Calculations on BaNd2CuO5 in P4/mbm with r²SCAN yield a heat of formation of -2.86 eV per atom.
Calculations on MnFeO2 in P4/mmm with r²SCAN+U yield a theoretical smallest direct gap of 1.88 eV.
Calculations on NiAs-type vanadium monotelluride with r²SCAN+rVV10 yield a density ρ of 6.57 g/cm3, an energy above the lowest-energy combination of other phases of -73 meV atom⁻¹ and a cohesion energy of 4.35 eV per atom.
With PBE+D3, we obtain for InGaSSe in R3m (+3% uniaxial strain along [11-20]) a theoretical Eg (direct) of 0.627 eV.
With r²SCAN, we obtain for La2AlMoO6 in P2_1/c a heat of formation of -3.17 eV per atom.
With HSE06, we obtain for HgSn(BO3)2 in R-3 a theoretical bandgap energy of 3.50 eV.
Calculations on Ti4MoAl5 in P4/m with r²SCAN yield a V/N of 15.8 A^3/atom.
Calculations on NiCu2 in Immm with PET-OMAD-S (machine-learned potential) yield a V/N of 10.9 A^3/atom.
With r²SCAN, we obtain for TiTcSi in P-62m a density ρ of 6.78 g/cm3, an energy above the lowest-energy combination of other phases of -234 meV atom⁻¹, a cohesion energy of 6.10 eV per atom and a density of states at the Fermi energy of 0.26 per eV per atom.
Calculations on the (11-20) facet of GaAl4As3Sb2 in R3m (8.4 Å film) with LDA yield a surface electron affinity of 4.23 eV.
With PBE+D3(BJ), we obtain for thortveitite-type magnesium diarsenate an average electron effective mass of 0.40 m_0.
Calculations on Li6PbSi in P4/mmm (compare: mixture) with LDA yield a V0 (LDA) of 15.21 A^3/atom and an E_form calculated within the LDA of -0.329 eV per atom.
With r²SCAN, we obtain for bismuth thiochloride in Pnma an average electron effective mass of 0.33 m_0.
Calculations on Li2CaC6P in P3m1 with r²SCAN+rVV10 yield a V/N of 12.1 A^3/atom.
With G0W0@r²SCAN, before the exciton, we obtain for Cs2HgZnF6 in Fm-3m a theoretical G0W0 band gap without excitonic effects of 4.96 eV.
With r²SCAN+D4, we obtain for La2GeI2 in R-3m a lowest zone-centre optical mode frequency of 53 1/cm, an ω_max(Γ) with LO–TO splitting of 193 1/cm and a mean polar phonon frequency of 100 1/cm.
Calculations on ordered Ge0.5Si0.5C in P-4m2 (+2% biaxial strain in the (100) plane) with PBE yield an E_strain of 13.20 meV atom⁻¹ and a direction-averaged in-plane stress σip (positive for tension) of 9.041 GPa.
Calculations on Cd2Mn3S5 in R3m with r²SCAN+rVV10 yield a V/N of 22.7 A^3/atom.
Calculations on Mn7Rh3 in I41md with r²SCAN yield a density ρ of 8.24 g/cm3, an energy above the lowest-energy combination of other phases of 50 meV atom⁻¹, a cohesion energy of 4.21 eV per atom and a density of states at the Fermi energy of 0.47 per eV per atom.
Calculations on K in Im-3m (-2.4% biaxial strain in the (110) plane) with PBEsol yield a density ρ of 0.941 g/cm3, a mean nearest-neighbour (NN) spacing of 4.410 Å, a min. K–1NN distance of 4.410 Å, a longest center-to-vertex distance in the K coordination polyhedron of 4.543 Å and an εzz (z normal to the (110) plane) of 1.974 %. In the lab, unstrained K (bcc, Im-3m) shows a density of 0.86 g/cm³.
Calculations on BaP2N4 in Ama2 with r²SCAN yield an energy above the lowest-energy combination of other phases of 54 meV atom⁻¹.
With r²SCAN+rVV10, we obtain for zinc selenogallate in P-42m a net magnetization of 0.00 μB/atom.
With PET-OMat-S+D3(BJ) (machine-learned potential), we obtain for a free-standing 2D crystal of BiSbSe3 in R3m (2 layers) an energy of cleavage of 0.38 J m⁻².
With PBEsol, we obtain for cobalt monogermanide in R-3m (-0.5% biaxial strain in the (11-20) plane) a c of 10.91 Å, a density ρ of 8.893 g/cm3, a mean nearest-neighbour (NN) spacing of 2.425 Å, a min. Ge–1NN distance of 2.425 Å, a longest center-to-vertex distance in the Ge coordination polyhedron of 2.434 Å and an εzz (z normal to the (11-20) plane) of 0.618 %. Experimentally, unstrained CoGe (Ni3Sn4 type, C2/m) has a density of 8.24 g/cm³ (pycnometric).
With PBEsol, we obtain for anhydrous beryllium sulfate in I-4 (-1% biaxial strain in the (001) plane) a transverse sound velocity vt of the polycrystalline aggregate of 3.688 km s⁻¹ and a Debye characteristic temperature from elastic data of 530.4 K.
Calculations on K2TiS3 in Cmcm with r²SCAN yield a mass fraction released as S in the first step of 14.4 %.
Calculations on SnAu5 in F-43m with PET-OMat-S (machine-learned potential) yield a V/N of 20.3 A^3/atom. When SnAu5 (R32) is measured, the volume is 17.88 Å³/atom (diffraction).
Calculations on ordered Ge0.2Si0.8C in P3m1 (on the lattice of SnSi4C5) with HSE06@PBE yield a theoretical bandgap energy of 2.50 eV.
Calculations on alpha-TiNBr in Pmmn with HSE06 yield a theoretical smallest direct gap of 1.58 eV.
With r²SCAN+rVV10, we obtain for BaAuSeF in Cmme a net magnetization of 0.00 μB/atom.
With r²SCAN, we obtain for NaCaCu2P2 in P6_3/mmc a B0 of 62 GPa.
With the Wannier-Mott model (on r²SCAN's masses and permittivity), we obtain for lithium indium ditelluride in P-4m2 an exciton Bohr radius (Wannier-Mott model) of 31.2 Å and an exciton binding energy Eb (Wannier–Mott model) of 0.035 eV.